First-principles data

Within the learned potential PET-MAD, at its own relaxed structure and not DFT's, yttrium oxide in P4_2/nmc is found to have a mean atomic volume of the MLFF-optimized structure of 15.40 Å³ per atom, a formation energy from a machine learning potential at its own optimized geometries of -3.743 eV/atom and a ML-potential decomposition energy (negative if stable, all structures relaxed with the same potential) of 151 meV/atom. In experiments on Y2O3 (Ia-3), the volume is 14.89 Å³/atom (diffraction). In experiments on Y2O3 (cubic, Ia-3), the formation enthalpy is -455.4 kcal/mol (298 K). trizinc diantimonide in R3m was studied in the learned potential PET-MAD, at its own relaxed structure and not DFT's, where its mean atomic volume of the MLFF-optimized structure equals 24.85 Å³ per atom, its formation energy from a machine learning potential at its own optimized geometries equals -0.027 eV/atom and its ML-potential decomposition energy (negative if stable, all structures relaxed with the same potential) equals 41 meV/atom. Measurements on Zn3Sb2 (phase not stated) find a formation enthalpy of -30.5 kJ/mol (298 K). B2 Ti3 in Pnma was studied in the learned potential PET-MAD, at its own relaxed structure and not DFT's, where its mean atomic volume of the MLFF-optimized structure equals 12.52 Å³ per atom, its formation energy from a machine learning potential at its own optimized geometries equals -0.590 eV/atom and its ML-potential decomposition energy (negative if stable, all structures relaxed with the same potential) equals 148 meV/atom. Bi1 Co5 Ti1 in P3 was studied in the learned potential PET-OMATPES, at its own relaxed structure and not DFT's, where its mean atomic volume of the MLFF-optimized structure equals 14.28 Å³ per atom, its formation energy from a machine learning potential at its own optimized geometries equals 0.017 eV/atom and its ML-potential decomposition energy (negative if stable, all structures relaxed with the same potential) equals 138 meV/atom. Pb2InGaTe5 in Pna21 was studied in the learned potential PET-MAD, at its own relaxed structure and not DFT's, where its mean atomic volume of the MLFF-optimized structure equals 36.27 Å³ per atom, its formation energy from a machine learning potential at its own optimized geometries equals -0.456 eV/atom and its ML-potential decomposition energy (negative if stable, all structures relaxed with the same potential) equals 31 meV/atom. Bi2 Ir1 O6 in Pca2_1 was studied in the learned potential PET-MAD, at its own relaxed structure and not DFT's, where its mean atomic volume of the MLFF-optimized structure equals 12.69 Å³ per atom, its formation energy from a machine learning potential at its own optimized geometries equals -1.068 eV/atom and its ML-potential decomposition energy (negative if stable, all structures relaxed with the same potential) equals -2 meV/atom.